When tetragonal Al$_{4}$NiCo$_{3}$ [P4/mmm] is calculated with DFT-r2SCAN, the nearest neighbours (Co–Al) is 2.44 Å and the nearest neighbours (Ni–Al) is 2.48 Å.
When ZrPt5As [P4/mmm] is calculated with DFT-r2SCAN, the elastic constant (C11) is 271 GPa, the elastic constant (C12) is 190 GPa, the elastic constant (C13) is 163 GPa, the elastic constant (C33) is 256 GPa, the elastic constant (C44) is 44.6 GPa and the elastic constant (C66) is 90.4 GPa.
When tetragonal SnHgTl$_{2}$S$_{4}$ [I$\bar{4}$2m] is calculated with r2SCAN+rVV10, the shear modulus is 14 GPa and the Young's modulus is 37 GPa.
When rhombohedral Ir$_{3}$CoLa$_{8}$ [R$\bar{3}$m] is calculated with r2SCAN+rVV10, the net magnetic moment is 0.1 μB per atom.
When triclinic C$_{10}$H$_{6}$BrN$_{3}$S [P$\bar{1}$] is calculated with r2SCAN+rVV10, the electrons per atom (filled shells, C 2p) is 2.8, the band centre from the valence band top (filled shells, C 2p) is -5.27 eV, the electrons per atom (filled shells, H 1s) is 0.7, the band centre from the valence band top (filled shells, H 1s) is -6.44 eV, the electrons per atom (filled shells, N 2p) is 3.1 and the band centre from the valence band top (filled shells, N 2p) is -5.29 eV.
We ran DFT-r2SCAN on tetragonal TaLuO$_{4}$ [I4$_{1}$/a] and found that its static dielectric constant is 22. When TaLuO4 (M'-type fergusonite, P2/a, P2/c) is measured, the static permittivity is 16.2 (ceramic, 300 K, infrared reflectivity fit).
When tetragonal AuNaCs [I4/mmm] is calculated with DFT-r2SCAN, the resistivity times mean free path along worst axis is 96.7 ×10⁻¹⁶ Ω m².
We ran r2SCAN+U on monoclinic V$_{3}$LaO$_{6}$ [C2/m] and found that its theoretical band gap is 1.1 eV.
When rhombohedral Mn$_{3}$WZr$_{2}$ [R$\bar{3}$m] is calculated with DFT-r2SCAN, the unscreened plasma energy of free electrons is 3.55 eV, the least unscreened plasma energy over polarisations is 3.19 eV, the lowest plasmon is 9.99 eV, the sunlight absorbed by an opaque piece is 42 %, the daylight through a 10 nm film is 16 % and the width of hyperbolic range is 0.00 eV.
We ran MACE-MPA-0 (machine-learned potential) on monoclinic ThAgLiCs$_{2}$O$_{4}$ [Cm] and found that its lowest optical phonon at the zone centre (negative if imaginary) is 41.78 cm⁻¹.
When Sr2Ni4SnSb3 [P-4m2] is calculated with DFT-r2SCAN, the nearest neighbours (Ni–Sb) is 2.57 Å, the nearest neighbours (Ni–Sn) is 2.59 Å and the nearest neighbours (Sr–Ni) is 3.34 Å.
We ran DFT-r2SCAN on monoclinic Cu$_{5}$LaSi [P2$_{1}$/m] and found that its volume is 16 Å³ per atom.
We ran r2SCAN+rVV10 on Sr3Y2UP6 [C2/m] (at 300 K) and found that its lattice thermal conductivity (a) is 9.5 W/(m K), its lattice thermal conductivity (b) is 8.8 W/(m K) and its lattice thermal conductivity (c) is 8.5 W/(m K).
When tetragonal ScYP [I4/mmm] is calculated with BEEF-vdW, the theoretical band gap is 0.0 eV.
When CaIn8Bi6 [R-3] is calculated with DFT-HSE06, the theoretical band gap with spin-orbit coupling is 0.00 eV.
We ran r2SCAN+rVV10 on rhombohedral LaNa$_{2}$Sb$_{4}$O$_{12}$Br [R$\bar{3}$] and found that its net magnetic moment is 0.0 μB per atom.
When Rb2GaB5O10·4H2O [C2221] is calculated with DFT-r2SCAN, the gap slope with pressure is 106 meV/GPa, the theoretical gap slope with log volume is -3.45 eV, the theoretical least direct gap slope with log volume is -3.45 eV and the hydrostatic bulk modulus is 32.6 GPa.
When tetragonal Al$_{2}$IrNiCo$_{2}$Fe$_{2}$ [P$\bar{4}$m2] is calculated with DFT-r2SCAN, the states at Fermi level with spin-orbit coupling is 0.39 per eV per atom and the cohesive energy with spin-orbit coupling is 5.03 eV/atom.
We ran DFT-r2SCAN on tetragonal HfMg$_{4}$Sc [P4/mmm] and found that its field gradient Vzz (Sc) is -0.83 ×10²¹ V/m², its field gradient's asymmetry (Sc) is 0.15, its quadrupole coupling size (Sc) is 4.43 MHz, its highest NQR line (Sc) is 0.948 MHz, its field gradient Vzz (Hf) is 10.0 ×10²¹ V/m² and its field gradient's asymmetry (Hf) is 0.18.
When cubic InPd$_{7}$ [Fm$\bar{3}$m] is calculated with PET-MAD-S 1.6 (machine-learned potential), the bulk modulus is 156 GPa.
We ran DFT-HSE06 on tetragonal Pd$_{6}$ZrLa [P4/mmm] (uniaxial strain ε = +0.75% along [100]) and found that its density of states within about 0.2 eV of the Fermi level is 0.160 states/eV per atom.
We ran r2SCAN+rVV10 on Cs2Ti2S9 [R3] and found that its gap slope with pressure is -47.6 meV/GPa, its theoretical gap slope with log volume is 0.85 eV, its theoretical least direct gap slope with log volume is 0.76 eV and its hydrostatic bulk modulus is 17.9 GPa.
When orthorhombic Ag$_{3}$TeS$_{4}$ [Pmn2$_{1}$] is calculated with r2SCAN+rVV10, the mean Bader basin volume (Ag) is 21.3 Å³, the mean Bader basin volume (Te) is 23.5 Å³ and the mean Bader basin volume (S) is 25.0 Å³.
When α-WO$_{3}$ [P4/nmm] is calculated with DFT (LDA), the formation energy is -2.5 eV per atom. In experiments on WO3 (P21/c), the formation enthalpy is -200.84 kcal/mol (298 K).